Computed values

HSE06 with spin–orbit coupling predicts that BiInS (space group C2/m) has a 300 K conductivity-to-relaxation-time ratio (undoped) of 0.00083 ×10¹⁸ per Ω m s, a 600 K conductivity-to-relaxation-time ratio (undoped) of 0.12 ×10¹⁸ per Ω m s and a 900 K conductivity-to-relaxation-time ratio (undoped) of 0.77 ×10¹⁸ per Ω m s. r2SCAN meta-GGA gives cubic Sr3Rh4Ge4 (space group No. 217) a Ge-site Vzz of -10.1 ×10²¹ V/m², a quadrupole asymmetry parameter for germanium of 0.00, a Ge quadrupolar coupling magnitude of 47.9 MHz and a max. NQR freq. (Ge) of 7.99 MHz. r2SCAN meta-GGA predicts that hexagonal HfZrP2 (space group No. 186) has a density of states at the Fermi level of 0.29 per eV per atom. Boltzmann transport at a constant relaxation time (r2SCAN's bands fitted to HSE06's, with spin-orbit coupling) gives triclinic Li3ScTi4Co2Ni3Ge5 (space group No. 1) a conductivity effective mass m*c at 600 K for a hole concentration of 10²¹ cm⁻³ of 1.71 m_0, a Seebeck coefficient at 600 K and a hole concentration of 10²¹ cm⁻³ in the constant relaxation time approximation of 179 uV/K, a peak σS² along the most favorable axis relative to σS² along the least favorable axis at equal n-type doping (600 K) of 3.9, a best-to-worst-axis S²σ ratio at 600 K, at the hole concentration that maximizes the best-axis S²σ of 1.2, an electron complexity factor at 600 K and n = 10²¹ cm⁻³ of 1.1 and a Nv*K* at 600 K for a hole density of 10²¹ cm⁻³ of 3.6. DFT (PBEsol) predicts that tetragonal germanium(IV) oxide (space group No. 141) has a calculated band gap of 2.37 eV. In experiments on GeO2 (rutile, P42/mnm), the band gap is 4.68 eV (10 K, optical absorption). r2SCAN meta-GGA gives orthorhombic Mn2PtAl (space group No. 59) an E_f of -0.65 eV/atom. r2SCAN+rVV10 gives monoclinic Lu2HfS5 (space group No. 12) a calculated density of 6.01 g cm⁻³, a signed distance to the hull of all other phases (positive above) of 33 meV atom⁻¹ and a cohesive energy of 6.01 eV/atom. HSE06 with spin–orbit coupling gives holes in TeSeO4 (space group Cc) a Seebeck coefficient α for a doping density of 1e+18/cm³ at 600 K of 751 uV/K, a Seebeck coefficient α for a doping density of 1e+19/cm³ at 600 K of 553 uV/K, a Seebeck coefficient α for a doping density of 1e+20/cm³ at 600 K of 355 uV/K and a Seebeck coefficient α for a doping density of 1e+21/cm³ at 600 K of 161 uV/K. r2SCAN meta-GGA gives tetragonal HfMoN (space group No. 129) a D(E) averaged from about 0.4 eV below to about 0.4 eV above EF of 0.385 states/eV per atom, a GH of 158.5 GPa, a Hill Young's modulus EH of 397.2 GPa, a C11 of 517.5 GPa, a C12 of 138.6 GPa and a C13 of 156.6 GPa. r2SCAN meta-GGA predicts that cubic ScMgPdZn (space group No. 216) has a density of states at the Fermi level of 0.52 per eV per atom. r2SCAN meta-GGA predicts that tetragonal MnNiPt6 (space group No. 123) has a logarithmic volume derivative of the magnetic moment of 0.96 and a bulk modulus of elasticity of 228 GPa. r2SCAN meta-GGA gives Zr5PdBi3 (space group P63/mcm) a Zr–Pd nearest-neighbor distance of 2.78 angstrom, a shortest Zr–Zr bond length of 2.96 angstrom and a Zr–Bi nearest-neighbor distance of 3.02 angstrom.